Simulation summary

crystal & space group & case & functional & remark & calculated band gap E$_{g}$ [eV] & experiment \\
\hline
hexagonal Hf$_{4}$GaSnN$_{2}$ & P$\bar{6}$m2, no. 187 & - & SCAN+rVV10 & - & 0.00 & - \\
C4O6 & P21/c & at 4 GPa & HISS & - & 5.94 & - \\
tetragonal IrAl$_{8}$ & I4/mmm, no. 139 & at 5 GPa & HSE06 & - & 0.00 & - \\
monoclinic LaCF & C2/m, no. 12 & - & HSE06 & - & 0.00 & - \\
post-perovskite MgGeO$_{3}$ & Cmcm, no. 63 & +1.5% uniaxial strain along [010] & r2SCAN50 & - & 8.26 & unstrained MgGeO3 (Pbca): optical gap 5.68 eV (polycrystal, 295 K, diffuse reflectance) \\
rhombohedral NaPb$_{2}$IrO$_{6}$ & R3, no. 146 & - & HSE06 & - & 0.29 & - \\
tetragonal CdIn$_{2}$GeAs$_{4}$ & I$\bar{4}$2m, no. 121 & - & HSE06 & - & 0.47 & - \\
rhombohedral Li$_{2}$MgGeBr$_{6}$ & R3, no. 146 & - & HSE06 & - & 4.13 & - \\
rhombohedral MgTl$_{2}$O$_{2}$ & R$\bar{3}$m, no. 166 & - & HSE06+D3(BJ) & - & 1.20 & - \\
CuAu-type InGaAs$_{2}$ & - & - & r²SCAN & - & 0.29 & Ga0.5In0.5As (alloy): band gap 0.8 eV (polycrystal, 100 K, direct, n = 5e16 to 2.5e18 cm-3, photoconductivity) \\
rhombohedral Li$_{2}$TlLaBr$_{6}$ & R3, no. 146 & - & HSE06 & - & 4.60 & - \\
triclinic KZrF$_{5}$ & P$\bar{1}$, no. 2 & - & r²SCAN & - & 6.54 & - \\
pyrite-type NiSe$_{2}$ & Pa$\bar{3}$, no. 205 & - & revPBE+D3 & D3 may have made this false & 0.00 & - \\
Rb2PdS2 & Immm & - & HSE06 & - & 2.28 & - \\
tetragonal Ba$_{2}$IrO$_{4}$ & I4/mmm, no. 139 & -1.5% uniaxial strain along [110], other dimensions held & TM & - & 0.00 & Ba2IrO4 (I4/mmm): band gap 0.11 eV (film, 295 K, optical absorption edge) \\
triclinic InHSe & P$\bar{1}$, no. 2 & - & mBEEF & - & 1.79 & - \\
UBi2Na2S6 & C2/m & - & HSE06 & - & 2.56 & - \\
orthorhombic MgSO$_{4}$ & Pmn2$_{1}$, no. 31 & on the lattice of CdSO4 & HSE06 & - & 6.75 & - \\
C8H7N3O & P21/c & - & HSE06 & - & 4.24 & - \\
BeCN2 & R-3m & - & GW (G0W0 from r2SCAN) & - & 4.69 & - \\
tetragonal TiPt$_{5}$Si & P4/mmm, no. 123 & - & HSE06 & - & 0.00 & - \\
tetragonal Ti$_{5}$VFe$_{4}$ & P4/mmm, no. 123 & - & r²SCAN & - & 0.00 & - \\
monoclinic La$_{6}$NO$_{5}$ (010) & C2/m, no. 12 & 10.9 Å film & HSEsol & - & 0.00 & - \\
tetragonal CaYbH$_{2}$Cl$_{2}$ & P4mm, no. 99 & - & HSE06 & - & 2.63 & - \\